First-principles data

rhombohedral Ba7Ga2Sb6 (R3, No. 146); r²SCAN; magnetic moment 0.0 μB/atom
tetragonal SrMnPF (P4/nmm, No. 129), transition: Néel; r2SCAN fit to orders; Curie-Weiss temperature by the fit to orders -2723 K
hexagonal LaHBr2 (P63/mmc, No. 194); r²SCAN; electronic permittivity by r2SCAN 4.07
InBi (Pm-3m); r2SCAN+rVV10; volume 28 Å³/atom [expt.: InBi (P4/nmm): volume = 29.88 Å³/atom (diffraction)]